First-principles data

Task: estimate the HISS result for InY2N [Cmcm, No. 63].
Answer: computed energy band gap 0.00 eV

Task: estimate the r2SCAN meta-GGA result for Co2HfSiGe [I4mm] (1 + 1 superlattice).
Answer: computed energy band gap 0.00 eV

In the lab, Pb2GeSe4 (α, monoclinic) shows a band gap of 1.42 eV.
Q: What does HSE06 hybrid DFT give for Pb2GeSe4 [P2_1/m, No. 11]?
A: The computed energy band gap is 1.45 eV.

Task: estimate the HSE06 hybrid DFT result for Ga2MnTeSe3 [P1, No. 1].
Answer: computed energy band gap 2.49 eV

Task: estimate the HSE06 hybrid DFT result for Rb2BeO2 [C2/m].
Answer: computed energy band gap 3.63 eV

Q: What does HSE06 hybrid DFT give for Pu4Na3O12 [P-1, No. 2]?
A: The computed energy band gap is 2.16 eV.

Task: estimate the HSE06 hybrid DFT result for GaCu2Mn [Fm-3m, No. 225].
Answer: computed energy band gap 0.00 eV

Q: What does HSE06 hybrid DFT give for Bi2AcLi2K [P-3m1, No. 164]?
A: The computed energy band gap is 1.05 eV.

Task: estimate the r2SCANh result for CdPbSe2 [R-3m, No. 166] (+1% uniaxial strain along [0001]).
Answer: computed energy band gap 1.13 eV

When unstrained ZrSiO4 (I41/amd) is measured, the band gap is 7.1 eV (estimate from synchrotron-excited luminescence spectra).
Task: estimate the HSE06 hybrid DFT result for reidite (zirconium orthosilicate) (+1.5% biaxial strain in the (110) plane, other dimensions held).
Answer: computed energy band gap 5.90 eV

Q: What does r2SCAN+U+rVV10 give for MnSrNa2Br6 [R3, No. 146]?
A: The computed energy band gap is 4.33 eV.

Task: estimate the HSE12s result for WV2 [C2/m, No. 12].
Answer: computed energy band gap 0.00 eV